DFT results

Formula & Symmetry & System & expt. & Method & Remark & Result \\
\hline
layered LiRhO$_{2}$ & R-3m, no. 166 & +0.8% [11-20] uniaxial strain & - & PET-OMat-S (machine-learned potential) & - & lowest ω$_{opt}$(Γ) (< 0 if imaginary) 125.0 cm⁻¹ \\
SbBr$_{3}$ & C2/m, no. 12 & isolated sheet, N = 2 layers & - & PBE+D3(BJ) & - & energy of cleavage 0.18 J m⁻² \\
Co$_{3}$Se$_{2}$S & Pmmn, no. 59 & ISPIN = 1 & - & r2SCAN & - & ρ$_{calc}$ 5.74 g/cm³; cohesive energy E$_{c}$ 3.92 eV/atom; Fermi-level density of states 0.904 per eV per atom \\
ZrMo$_{2}$O$_{8}$ & - & isolated sheet, +0.8% in-plane uniaxial strain perpendicular to the shortest lattice vector & - & PBEsol & doubtful & harmonic average of the effective mass of holes over crystal directions 5.821 m0 \\
ReBeB & Pnma, no. 62 & - & - & r2SCAN & - & ρ$_{calc}$ 12.55 g/cm³; formation energy ΔE$_{cp}$ relative to the most competing phases 80 meV/atom; cohesive energy E$_{c}$ 6.20 eV/atom; Fermi-level density of states 0.09 per eV per atom \\
sphalerite ZnTe & - & (001) plane strained biaxially by +0.8% & - & revPBE & - & E(ε) − E(0) 0.686 meV/atom; average in-plane stress (σ$_{xx}$ + σ$_{yy}$)/2 (tensile > 0) 0.458 GPa \\
Sc3BiO4S2 & Amm2 & - & - & MACE-MPA-0 (machine-learned potential) & doubtful: the cell and its end members may not have kept one structure & mixing energy relative to Bi$_{2}$O$_{2}$S and Sc$_{2}$O$_{2}$S in the I4/mmm structure 28.27 meV/atom \\
HfS$_{2}$ & P6$_{3}$/mmc, no. 194 & isolated sheet, N = 4 layers & - & LDA & - & energy of cleavage 0.21 J m⁻² \\
PrW$_{4}$C$_{4}$ & I4/m, no. 87 & - & - & PBEsol, at 300 K with vibrations & - & finite-temperature volume V at 300 K (DFT-PBEsol, vibrations included) 12.85 A^3/atom \\
Ca6GaBiO2 & Fm-3m & - & - & r2SCAN & - & ρ$_{calc}$ 4.14 g/cm³; cohesive energy E$_{c}$ 4.04 eV/atom; Fermi-level density of states 0.019 per eV per atom \\
Fe$_{3}$O$_{4}$ & I4$_{1}$/amd, no. 141 & double counting: following, kelvin: 600 & - & PBEsol+DMFT at 600 K & - & spectral weight on magnetic ions normalised to the total at the poorer edge of the DMFT energy gap, assigned 0 if there is no gap or a broad band sets it 71 % \\
TlBiSe$_{2}$ & R-3m, no. 166 & gap: HSE06, wavelength: 589, thickness: 500 & - & r2SCAN+rVV10 with independent particles and HSE06's gap & - & high-frequency dielectric constant ε$_{∞}$ in the independent-particle approximation 16.68 \\
Cs$_{2}$Au$_{2}$Br$_{3}$Cl$_{3}$ & Fmm2, no. 42 & - & - & PET-OMAD-S (machine-learned potential) & - & formation energy from the elements -1.05 eV/atom \\
MgZnSe$_{2}$ & P6$_{3}$mc, no. 186 & - & - & PBE & - & formation energy from the elements -0.95 eV/atom \\
Tl4Hg3O4 & P2/m & - & - & r2SCAN+rVV10 & - & formation energy from the elements -0.56 eV/atom \\
Y2MoRuB4 & Pmn21 & - & - & PBE & - & computed energy band gap 0.00 eV \\
KZnAs & P6$_{3}$/mmc, no. 194 & +0.5% [0001] uniaxial strain & - & PBEsol & without LO-TO splitting & maximum zone-center phonon frequency (no LO-TO splitting) 243 cm⁻¹ \\
Na$_{2}$O & Fm-3m, no. 225 & - & - & PBE & - & m$_{e}$* 0.32 m0 \\
PtCu3 & Pm-3m & - & - & r2SCAN & - & lowest ω$_{opt}$(Γ) (< 0 if imaginary) 138.4 cm⁻¹ \\
Sr$_{3}$CaO$_{4}$ & Pm-3m, no. 221 & - & - & PBEsol & - & ρ$_{calc}$ 4.709 g/cm³; nearest-neighbor distance averaged over all atoms 2.529 angstrom; a-axis lattice constant 5.058 angstrom; mean interatomic distance between strontium and its 6 nearest neighbouring atoms 2.529 angstrom; mean interatomic distance between calcium and its 6 nearest neighbouring atoms 2.529 angstrom \\
KC2N3 & P-62m & - & KC2N3 (P21/c): volume 17.37 Å³/atom (diffraction) & r2SCAN+rVV10 & - & atomic volume 12.8 A^3/atom \\
Zn$_{2}$GaTaN$_{4}$ & I-42m, no. 121 & temperature: 300, grain: 20 & - & Boltzmann equation in PET-OMAD (on a structure that the potential relaxed and DFT didn't) & - & Tr(κ$_{L}$)/3 at 300 K (BTE, ML interatomic potential) 43.50 W/mK; MLIP-BTE lattice thermal conductivity κ$_{L}$ in the best-conducting direction at 300 K 45.90 W/mK; κ$_{L}$ along the lowest-κ direction at 300 K (MLIP, BTE) 38.7 W/mK; ratio of κ$_{L}$ along the most conductive direction to that along the least conductive at 300 K (Boltzmann transport, ML interatomic potential) 1.19; average lattice thermal conductivity without isotope scattering at 300 K from the Boltzmann transport equation with a machine-learned interatomic potential 46.90 W/mK; mode-averaged relative phonon linewidth ⟨Γ/ω⟩ (MLFF + BTE, 300 K) 0.4 % \\
wurtzite ZnSe & P6$_{3}$mc, no. 186 & (11-20) surface plane, 6.0 Å thin film & - & PBEsol & - & nearest-neighbor distance averaged over all atoms 2.388 angstrom; film thickness (nucleus to nucleus) 4.271 angstrom; separation of the closest pair of atoms 2.365 angstrom \\
KLiPt$_{3}$Ga$_{4}$ & P4/mmm, no. 123 & - & - & PBE & - & ρ$_{calc}$ 9.20 g/cm³; cohesive energy E$_{c}$ 3.82 eV/atom; Fermi-level density of states 0.37 per eV per atom \\